Computed values

1. Al<sub>3</sub>Pt<sub>2</sub> (P-3m1), +1% uniaxial deformation along [0001], cell otherwise fixed: DFT (r2SCAN) density of states within about 0.2 eV of the Fermi energy 0.163 states/eV per atom, direction-averaged Drude plasma frequency 5.500 eV, ħω_p,ab 5.999 eV, c-axis Drude plasma frequency 4.330 eV, (ρλ)_avg over directions 17.55 10⁻¹⁶ Ω m², ρλ perpendicular to the c-axis 14.72 10⁻¹⁶ Ω m²
2. TaP (P-6m2): LDA+SOC density of states within about 0.2 eV of the Fermi energy 0.144 states/eV per atom
3. In (I4/mmm), at 1 gigapascals: DFT (PBEsol) density of states within about 0.2 eV of the Fermi energy 0.437 states/eV per atom, Fermi-surface average of v<sub>F</sub> 15.36 10⁵ m/s, direction-averaged Drude plasma frequency 10.94 eV, ħω_p,ab 11.13 eV, c-axis Drude plasma frequency 10.53 eV, (ρλ)_avg over directions 6.796 10⁻¹⁶ Ω m² [experiment: In (I4/mmm) at ambient pressure: plasma energy = 10.9 eV (unrestricted Drude plus two-Lorentz fit)]
4. WRuN (P4/nmm): PW91 density of states within about 0.2 eV of the Fermi energy 0.713 states/eV per atom
5. B2 AlCo(110) surface (Pm-3m), film 6.0 angstroms in thickness: DFT (PBE) density of states within about 0.2 eV of the Fermi energy 0.882 states/eV per atom
6. Ti2HfCN2 (I4mm): DFT (PBEsol) density of states within about 0.2 eV of the Fermi energy 0.313 states/eV per atom, Hill-averaged shear modulus G<sub>H</sub> 195.6 GPa, Young's modulus E in the Hill approximation 473.9 GPa, C11 547.3 GPa, C12 192.5 GPa, C13 113.8 GPa
7. ordered Zr<sub>0.75</sub>Hf<sub>0.25</sub>N (Cmmm): DFT (PBE) density of states within about 0.2 eV of the Fermi energy 0.342 states/eV per atom
8. L21 Ni<sub>2</sub>MgSb: DFT (PBEsol) density of states within about 0.2 eV of the Fermi energy 0.417 states/eV per atom, Fermi-surface average of v<sub>F</sub> 6.324 10⁵ m/s, polycrystalline Poisson's ratio ν (Hill average) 0.337, isotropic aggregate V<sub>P</sub> 4.973 km s⁻¹, polycrystalline shear wave velocity 2.466 km s⁻¹, Debye temperature from elastic constants 340.5 K
9. hexagonal TiB<sub>2</sub>, at 1.5 gigapascals: DFT (r2SCAN) density of states within about 0.2 eV of the Fermi energy 0.128 states/eV per atom, direction-averaged Drude plasma frequency 3.722 eV, ħω_p,ab 3.817 eV, c-axis Drude plasma frequency 3.525 eV, (ρλ)_avg over directions 22.68 10⁻¹⁶ Ω m², ρλ perpendicular to the c-axis 20.81 10⁻¹⁶ Ω m²
10. Mo<sub>3</sub>TaN<sub>4</sub> (P-6m2): RPBE density of states within about 0.2 eV of the Fermi energy 0.338 states/eV per atom
11. AlB2-type TaB2 (P6/mmm): DFT (PBE) density of states within about 0.2 eV of the Fermi energy 0.324 states/eV per atom, Fermi-surface average of v<sub>F</sub> 8.857 10⁵ m/s, direction-averaged Drude plasma frequency 9.229 eV, ħω_p,ab 9.112 eV, c-axis Drude plasma frequency 9.459 eV, (ρλ)_avg over directions 5.696 10⁻¹⁶ Ω m²
12. B1 CdO, at 4 gigapascals: DFT (PBEsol) density of states within about 0.2 eV of the Fermi energy 0.040 states/eV per atom
13. SnTaCa<sub>2</sub>O<sub>6</sub> (P4/mmm), at 2.5 gigapascals: r2SCAN+rVV10 density of states within about 0.2 eV of the Fermi energy 0.252 states/eV per atom
14. TiNbHfN<sub>3</sub> (I4mm): DFT (PBEsol) density of states within about 0.2 eV of the Fermi energy 0.376 states/eV per atom, direction-averaged Drude plasma frequency 7.409 eV, ħω_p,ab 8.796 eV, c-axis Drude plasma frequency 3.153 eV, (ρλ)_avg over directions 7.171 10⁻¹⁶ Ω m², ρλ perpendicular to the c-axis 5.361 10⁻¹⁶ Ω m²
15. AlMo<sub>2</sub>Ti (P4/mmm): AM05 density of states within about 0.2 eV of the Fermi energy 0.709 states/eV per atom, Fermi-surface average of v<sub>F</sub> 3.894 10⁵ m/s
16. alpha-Bi(11-20) surface, film 9.2 angstroms in thickness: DFT (PBEsol) (remark: doubtful) density of states within about 0.2 eV of the Fermi energy 0.231 states/eV per atom